compound  symmetry  case  functional  remark  result  experiment
TeO3  Pnna  conduction electrons  r2SCAN + spin-orbit coupling  -  thermopower at 300 K for a doping level of 1e+18 cm⁻³ -389 uV/K; thermopower at 300 K for a doping level of 1e+19 cm⁻³ -200 uV/K; thermopower at 300 K for a doping level of 1e+20 cm⁻³ -63 uV/K  -
SnSi2Ge3  Cm  ε_biax = +1% in the (001) plane  rVV10  -  strain energy 1.847 meV atom⁻¹; half-trace of the in-plane stress tensor (compression negative) 1.180 GPa  -
Pb3CdS4  R-3m  -  PET-MAD-S 1.6 (machine-learned potential)  -  lowest zone-center optical phonon frequency (negative if imaginary) 36.73 cm⁻¹  -
ScIrCoGa  F-43m  -  BLYP  -  N(E) within ~0.2 eV of E_F 0.275 states/eV per atom; average band velocity magnitude at E_F 3.157 10⁵ m/s  -
NaCuTe  P4/nmm  -  DFT-r2SCAN  -  V/N 22.5 Å^3/atom  volume = 22.73 Å³/atom (diffraction)
CoSb2S2O4F12  P-1  -  r2SCAN+U+rVV10  -  energy above the convex hull 20 meV atom⁻¹; theoretical density 3.57 g/cm^3; E_form (SOC) -2.076 eV atom⁻¹  -
BaGa2Se4  Cccm  -  DFT-HSE06  -  theoretical smallest direct gap 2.97 eV; theoretical band gap with SOC 2.71 eV; theoretical density 4.75 g/cm^3; ΔE vs. competing phases -43 meV atom⁻¹  density = 4.78 g/cm³ (SrAl2Se4 type, directly measured density)
Fm-3m Cu(110) on R3m InSe(0001), fit 2  -  -  r2SCAN+rVV10 with HSE06 band edges  this method failed a lab check: a barrier's change between two metals on one substrate  Schottky barrier to the conduction band -0.223 eV; Schottky barrier to the valence band 1.35 eV  -
LaMg2Cu2Sn2  R-3m  -  DFT-r2SCAN  -  DOS at the Fermi level (SOC included) 0.24 per eV per atom  -
Nb3SeIBr3Cl3  P3m1  -  r2SCAN+rVV10  -  stiffness matrix element C11 93.7 GPa; stiffness matrix element C12 26.9 GPa; stiffness matrix element C13 6.6 GPa; stiffness matrix element C33 31.7 GPa; stiffness matrix element C44 6.1 GPa; stiffness matrix element C14 0.2 GPa  -
VP2O7  Fdd2  (100) surface, terminated by O over P  r2SCAN+U  -  surface energy per unit area 0.79 J m⁻²  -
AgMg2InTe4  I-42m  H in an interstitial position (H_i), growth conditions giving the lowest defect formation energy  r2SCAN+rVV10 with HSE06 band edges  -  formation energy for E_F in the middle of the band gap 1.80 eV  -
Zr2VAu  P4/mmm  -  PBEsol+DMFT  -  maximum dynamically screened moment of a d shell in the paramagnetic state 1.018 μ_B; largest instantaneous d-electron local moment 2.126 μ_B; m*/m_band 1.589  -
BaSiSe3  C2/m  -  r2SCAN and r2SCAN+rVV10  -  largest ω_LO among the polar modes 498 cm⁻¹  -
SbTe4  R-3m  -  r2SCAN, from the Fermi surface  -  average plasma frequency (r2SCAN) 6.20 eV  -
YScHf2N4  Imma  -  DFT-r2SCAN  -  avg. Bader vol. (Y) 12.3 Å³; avg. Bader vol. (Sc) 9.4 Å³; avg. Bader vol. (Hf) 11.1 Å³; avg. Bader vol. (N) 13.5 Å³  -
In4AsPSb2  I-4  uniaxial [001] strain of +2%  SOGGA  -  lowest zone-center optical phonon frequency (negative if imaginary) 41.92 cm⁻¹  -
Y2Sc4InN7  Imm2  neutral N vacancy (V_N) (site 4 of 7), 28-atom supercell, referenced to the pure elements  DFT-HSE06  doubtful: it includes the strain energy of another functional's geometry  ΔE_f 3.89 eV  -
Pd4AuSb  C2/m  121Sb Mössbauer spectrum  DFT-r2SCAN  -  Sb isomer shift relative to InSb 0.90 mm/s; signed quadrupole coupling constant (QCC) of Sb -4.73 mm/s; Sb-site V_zz 10.8 ×10²¹ V/m²; Sb quadrupolar asymmetry parameter η_Q 0.50  -
TbFe4Al9Si6  P42/nmc  -  DFT-r2SCAN  -  electronic density of states at the Fermi level N(E_F) 0.049 per eV per atom  -
PF3  Pa-3  -  HSE06+D3  -  theoretical bandgap 7.33 eV  -
Mg4Rh2AuCu  R-3m  neutral Au vacancy (V_Au), 32-site supercell  r2SCAN+SOC  -  N(E) within ~0.4 eV of E_F 0.358 states/eV per atom  -
Sc3Ag2Sn4  C2/m  -  DFT-r2SCAN  -  real part of the dielectric function at 633 nm 1.8; imaginary permittivity ε″ at 633 nm 23  -
Ruddlesden-Popper Ba2ZrO4  I4/mmm  -  DFT-r2SCAN  -  band center of the strongest IR absorption 221 cm⁻¹; IR intensity of the most intense mode 1877 km/mol; sum of infrared (IR) band intensities 7600 km/mol; largest ω_LO among the polar modes 643 cm⁻¹  -
ZnO (10-10)–CoSi2 interface  -  -  r2SCAN with HSE06 band edges  this method failed its lab check  Schottky barrier to the conduction band -0.03 eV; Schottky barrier to the valence band 2.53 eV  -
Rh2VGe  Cmcm  -  r2SCAN + spin-orbit coupling  -  MCA constant 0.53 MJ/m³; magnetic anisotropy energy (MAE) 0.18 meV per magnetic atom  -
SrMg10Pd2  Fmmm  -  DFT-r2SCAN  -  width of the hyperbolic region 0.00 eV; average interband dielectric loss factor ε″ over the 800–2500 nm band 52  -
AgLiMnAsTe4  I-4  -  BEEF-vdW  -  formation energy -0.22 eV atom⁻¹  -
BaPd3O4  Pm-3n  -  DFT-r2SCAN  -  α_s (opaque sample) 59 %; visible transmittance T_vis at a film thickness of 10 nm 46 %; average interband dielectric loss factor ε″ over the 800–2500 nm band 15  -
Ti2MoNi  P4/mmm  -  DFT (LDA)  -  theoretical bandgap 0.00 eV  -
Tl2PbI3Cl  Cm  -  SevenNet-0 (machine-learned potential)  doubtful: it relaxed to a cell whose proportions differ from the given one's by over 8%  Voigt–Reuss–Hill shear modulus 2.75 GPa; Young's modulus E in the Hill approximation 7.54 GPa; highest zone-center phonon frequency of the computed cell 142.2 cm⁻¹; Poisson's ratio from the Hill-averaged bulk and shear moduli 0.373; aggregate compressional wave velocity V_P 1.599 km s⁻¹; shear sound speed (polycrystalline) 0.720 km s⁻¹  -
CaCrSb  P4/nmm  gap: HSE06, wavelength: 589, thickness: 500  an independent-particle absorption spectrum (r2SCAN+rVV10, shifted to HSE06's gap)  -  theoretical energy of the absorption threshold above the fundamental gap 0.06 eV; refractive index at 589 nm 4.12; birefringence (λ = 589 nm) 0.888  -